According to PBEsol, TaTiMo2 (space group P2/m) has a Poisson's ratio (Hill average) of 0.366, a longitudinal speed of sound in a polycrystal of 5.205 km/s, a transverse speed of sound in a polycrystal of 2.391 km/s and an elastic Debye temperature of 318.9 K. According to PBE, Li3CuMn2S4 (space group P-42m) has a net magnetic moment of 0.0 μB per atom. According to LDA, wurtzite BeO (space group P63mc) (at 3 GPa) has a mean electron effective mass of 0.68 electron masses. At the r2SCAN level, La2Sb3Te (space group P4mm) shows a density of 6.78 g/cm³, an energy above competing phases of 102 meV/atom, a cohesive energy of 4.12 eV/atom and a states at Fermi level of 0.48 per eV per atom. According to PBE0@PBE, MgO (space group Fm-3m) (+1.5% shear strain between [110] and [001]) has a theoretical band gap of 7.1 eV. When unstrained MgO (Fm-3m) is measured, the band gap is 7.8 eV. At the LDA level, perovskite Ti3AlC (biaxially strained by -0.75% in the (001) plane) shows a density of states within about 0.2 eV of the Fermi level of 0.595 states/eV per atom. At the r2SCAN level, Gd2CO (space group R-3m) (remark: the magnetic order is undecided) shows a largest atomic moment of 6.93 μB, a magnetisation of 2.55 T, a size of the spin polarisation at Fermi level of 100 % and a lead of parallel spins over the best other order of 7 meV per magnetic atom. According to PBEsol, RuAl (space group P63/mmc) (on the lattice of AgAl) has a mean distance to the nearest neighbour of 2.772 Å and a mean distance from the Ru site to its 12 nearest neighbours of 2.844 Å. At the PBE level, CdTe (space group Cmc21) shows a volume of 36 Å³ per atom. In experiments on CdTe (F-43m), the volume is 34.01 Å³/atom (diffraction). At the PBE level, huntite-type GdAl3(BO3)4 shows a largest atomic moment of 6.83 μB, a magnetisation of 0.44 T and a lead of parallel spins over the best other order of 0.0 meV per magnetic atom. According to PBE+D3, an isolated sheet of LiSbSe2 (space group P4/nmm) (N = 2 layers) has a cleavage energy of 0.6 J/m². At the r2SCAN level, RbB5C (space group Pm) shows a formation energy of -0.1 eV per atom.